Computed values

Q: What does r²SCAN give for AlGa2Y (space group Cmcm)?
A: The main component V_zz of the EFG tensor at Y is -3.05 ×10²¹ V/m², the EFG asymmetry (Y) is 0.85, the main component V_zz of the EFG tensor at Ga is 4.72 ×10²¹ V/m², the EFG asymmetry (Ga) is 0.33, the modulus of the gallium nuclear quadrupole coupling e²Qq/h is 19.5 MHz and the highest pure quadrupole resonance frequency of gallium is 9.92 MHz.

Q: What does r2SCAN+rVV10 give for Mo3Ge (100) (Pm-3n) deposited on antimony trisulfide (100) (Pnma) (remark: this method failed a lab check: work of separation)?
A: The work of separation is 2.15 J/m^2.

Task: estimate the r2SCAN+U and HSE06 result for MnCa5O6 (space group C2/m).
Answer: maximum polar LO phonon wavenumber 580 cm-1

Q: What does r2SCAN + SOC give for electron carriers in SnGeO3 (space group R-3)?
A: The (S²σ/τ)_max at T = 300 K is 19 ×10¹⁰ W/(m K² s), the (S²σ/τ)_max at T = 600 K is 38 ×10¹⁰ W/(m K² s) and the (S²σ/τ)_max at T = 900 K is 55 ×10¹⁰ W/(m K² s).

Q: What does r²SCAN give for Rh6Zn5As (space group Immm)?
A: The mean ε2 over 800–2500 nm (interband only, no Drude term) is 20.

Task: estimate the r²SCAN result for InAu3Ba (space group Cmcm).
Answer: ΔE_f -0.57 eV per atom

Q: What does r2SCAN0 give for Hg3Cs2I8 (space group Cm) (at the r2SCAN+rVV10 geometry)?
A: The calculated lowest direct bandgap is 3.49 eV.

Q: What does r²SCAN give for Pt2YLa2 (space group P4/mbm)?
A: The real permittivity ε′ at 633 nm is -6.7 and the ε″(633 nm) is 14.

Task: estimate the r2SCAN with HSE06 band edges result for a V_Zn center in ordered Cd0.5Zn0.5S (space group Pna2_1).
Answer: (2+/0) level relative to the valence band maximum 0.71 eV, (2+/0) level's depth below the conduction band minimum 1.97 eV, (1-/2-) level relative to the valence band maximum 1.26 eV and (1-/2-) level's depth below the conduction band minimum 1.42 eV

Q: What does r2SCAN+rVV10 give for C12H19N3O3 (space group P21)?
A: The conduction-band effective mass is 6.40 m₀.

Q: What does r²SCAN give for Bi2O3 (space group P-421c) (-0.5% biaxial strain in the (001) plane)?
A: The relative change in the (001) interplanar spacing is 0.213 %.

Task: estimate the MACE-MPA-0 (machine-learned potential) result for Sr2PdPtH8 (space group C2/m).
Answer: V/N 12.7 Å³/atom

Task: estimate the r²SCAN result for the Cu 2p core level of C8H8CuN6O4 (space group P2_1/c) (reference: copper, in space group 225) (remark: Divalent Cu's line probably comes out about 1.5 eV too low, so even the shift's sign may be wrong).
Answer: initial-state contribution to the core-level shift 0.04 eV

Q: What does PBEsol+DMFT give for a Ge_In center in InCo4Se8 (space group F-43m) (substituted fraction x = 1/4)?
A: The largest paramagnetic-state d-shell local moment at long times is 0.131 μB and the largest unscreened (instantaneous) d-shell local moment is 1.338 μB.

Q: What does HSE06 + SOC give for electrons in TlInS2 (space group R-3m)?
A: The thermoelectric power at 900 K and a carrier density of 1e+18 cm⁻³ is -640 μV/K, the thermoelectric power at 900 K and a carrier density of 1e+19 cm⁻³ is -446 μV/K, the thermoelectric power at 900 K and a carrier density of 1e+20 cm⁻³ is -253 μV/K and the thermoelectric power at 900 K and a carrier density of 1e+21 cm⁻³ is -90 μV/K.

Task: estimate the r²SCAN result for Ra3Tl2O6 (space group I4/mmm).
Answer: interband contribution to ε_2 at 3 eV 1.7 and interband contribution to ε_2 at 5 eV 2.3

Q: What does r²SCAN give for the (10-1) surface plane of Be4ScC2N (space group P2_1/m)?
A: The VBM depth below vacuum is 3.57 eV.

Task: estimate the r2SCAN+rVV10 result for SO3 (space group P21/c) (at 300 K).
Answer: κ_lat (a axis) 0.95 W/m-K and lattice thermal conductivity κ_l in the c direction 0.92 W/m-K

Q: What does r2SCAN + SOC give for electrons in RbAuBr4 (space group P21/c) (remark: The undoped crystal's own electrons and holes change the coefficient by 10 μV/K or more up to 10¹⁸ per cm³ at 900 K, and the second set's often at heavier doping and lower temperature too. Those values hang on the gap, and on giving electrons and holes the same relaxation time. r2SCAN usually makes a gap too narrow)?
A: The (S²σ/τ)_max at T = 300 K is 11 ×10¹⁰ W/(m K² s), the (S²σ/τ)_max at T = 600 K is 11 ×10¹⁰ W/(m K² s) and the (S²σ/τ)_max at T = 900 K is 9.8 ×10¹⁰ W/(m K² s).

Q: What does r²SCAN give for InMg5Sr6 (space group Cmmm)?
A: The reflectivity for light of wavelength 450 nm is 57 %, the reflectivity for light of wavelength 550 nm is 63 %, the reflectivity for light of wavelength 633 nm is 59 % and the reflectivity for light of wavelength 650 nm is 58 %.

Q: What does r²SCAN give for Fe7Ge4 (space group Cmcm)?
A: The worst-axis resistivity scaling figure of merit ρ_0 × λ is 42.1 ×10⁻¹⁶ Ω m² and the transport spin polarisation is 20 %.

Task: estimate the r²SCAN result for Zr3V2Ga6 (space group Pmmn).
Answer: net spin moment 0.00 μB per atom

Task: estimate the r2SCAN+rVV10 result for Rb2TlRhBr6 (space group Fm-3m).
Answer: E(VB) − E(VB−1) 0.00 eV

Q: What does r²SCAN give for NiMgAs (space group R-3m)?
A: The modulus of the nickel nuclear quadrupole coupling e²Qq/h is 7.35 MHz and the highest pure quadrupole resonance frequency of nickel is 3.68 MHz.

Q: What does evGW@r2SCAN give for AsAl4B3N8 (space group P3m1)?
A: The calculated E_g (direct) is 2.988 eV.

Q: What does r²SCAN give for Sc3Ni2Ga7 (space group Cmmm)?
A: The main component V_zz of the EFG tensor at Ni is -1.27 ×10²¹ V/m², the EFG asymmetry (Ni) is 0.11, the modulus of the nickel nuclear quadrupole coupling e²Qq/h is 4.97 MHz and the highest pure quadrupole resonance frequency of nickel is 2.49 MHz.

Task: estimate the r2SCAN+rVV10 result for PuRb2CsCl5 (space group Immm).
Answer: ΔE_f -2.25 eV per atom

Task: estimate the r2SCAN+U result for LiMn2O10S2 (space group P1).
Answer: conduction-band effective mass 0.74 m₀

Q: What does HSE give for cadmium cyanamide (CdCN2) (space group R-3m) (sheared by +1.2% between the [11-20] and [1-100] axes)?
A: The lowest optical-branch frequency at the BZ center (negative for an imaginary mode) is 175.3 cm-1.

Task: estimate the r2SCAN+rVV10 result for Fm-3m ErAs(100) on I4/mmm Bi2O2Se(103).
Answer: shortest distance across the interface 2.18 Å

Task: estimate the r2SCAN+rVV10 result for Al2SbAs (space group P-4m2).
Answer: bulk modulus (K) 65.9 GPa

Task: estimate the r²SCAN result for AlPt5Cr2 (space group Pbam).
Answer: calculated fundamental gap including spin–orbit effects 0.00 eV